Simulation summary

According to evGW@r²SCAN, the magnesium cadmium zinc selenide MgCd2ZnSe4 (space group #6) (external pressure of 0.5 GPa) has a calculated minimum direct band gap of 2.578 eV.
At the r²SCAN level, Mg2CdZn3O6 (space group P3m1) shows a calculated minimum direct band gap of 1.950 eV.
At the HSE12 level, Ge5 S1 Se3 Te1 (space group #160) shows a calculated minimum direct band gap of 0.647 eV.
According to HISS, the (010) surface of ZnSiO3 (space group Pnc2) (14.4 Å film) has a calculated minimum direct band gap of 5.795 eV.
At the HSEsol level, C8H7BrO2Ru (space group #2) (external pressure of 4 GPa) shows a calculated minimum direct band gap of 3.636 eV.
In experiments on unstrained ZrS3 (P21/m), the hole mass is 0.49 m_e (along a, nano-ARPES). In experiments on unstrained ZrS3 (ZrSe3 type, P21/m), the smallest direct gap is 2.57 eV (single crystal, E perpendicular to b, optical absorption). According to HSE06+D3, zirconium trisulphide (space group #11) (+4.5% [001]/[010] shear strain) has a calculated minimum direct band gap of 2.025 eV, a directionally averaged hole effective mass (harmonic mean) of 0.783 m₀, an E_strain of 1.377 meV per atom and a τ of 0.453 GPa.
According to HSE, Sr4TaNbO9 (space group P3c1) has a calculated minimum direct band gap of 5.632 eV.
At the r²SCAN level, Mg3Zn3S4Se2 (space group P3m1) (+1% uniaxial strain along [1-100]) shows a calculated minimum direct band gap of 2.538 eV.
When unstrained Ca2Si (Pnma) is measured, the band gap is 0.9 eV (298 K, from conductivity slope or optical absorption edge, not stated which). At the LDA level, Ca2Si (space group Fm-3m) (+3% uniaxial strain along [001]) shows a calculated minimum direct band gap of 0.303 eV.
At the M08-SO level, Ag2ZrCl6 (space group R-3) (+2% biaxial strain in the (0001) plane) shows a calculated minimum direct band gap of 7.170 eV.
At the WC level, Ge1 O6 Si1 Sn1 (space group #1) ((010) in-plane biaxial strain of +0.8%) shows a calculated minimum direct band gap of 3.080 eV.
According to PBEsol+SOC, Al1 As2 Ga2 P1 (space group #156) (external pressure of 8 GPa) has a calculated minimum direct band gap of 1.510 eV.
According to WC, lithium hexafluoroarsenate(V) (space group #148) has a calculated minimum direct band gap of 4.835 eV.
At the HSE06+D3(BJ) level, C3 S8 (space group #2) shows a calculated minimum direct band gap of 2.588 eV.
According to LDA, H2 Se1 Sr2 (space group #139) has a calculated minimum direct band gap of 2.139 eV.
According to HSE, PbGeSi4 (space group Imm2) has a calculated minimum direct band gap of 0.647 eV.
At the r²SCAN level, Br5 Cl1 Cs2 Li4 (space group #121) (external pressure of 0.5 GPa) shows a calculated minimum direct band gap of 5.469 eV.
According to HSE06+D3(BJ), Bi1 Ga1 S6 Sb2 (space group #160) has a calculated minimum direct band gap of 0.898 eV and a directionally averaged hole effective mass (harmonic mean) of 0.497 m₀.
In experiments on Ag3PS4 (Pmn21), the band gap is 2.43 eV (powder, diffuse reflectance). At the GLLB-SC level, silver tetrathiophosphate (space group #121) shows a calculated minimum direct band gap of 2.486 eV.
According to r²SCANh, Na2CdCl4 (space group Cmmm) has a calculated minimum direct band gap of 5.379 eV.
At the WC level, Ag2 Ba1 S3 Se1 Si1 (space group #35) shows a calculated minimum direct band gap of 0.603 eV.
According to DD-RSH-CAM, ordered Hg0.25Zn0.75Se (space group #156) (lattice fixed to that of HgZn3S4) has a calculated minimum direct band gap of 2.067 eV.
According to GLLB-SC, SrSiCl6 (space group Fm-3m) (on the lattice of BaSiCl6) has a calculated minimum direct band gap of 5.276 eV.
According to MS1, RbClF2 (space group R-3m) has a calculated minimum direct band gap of 4.307 eV.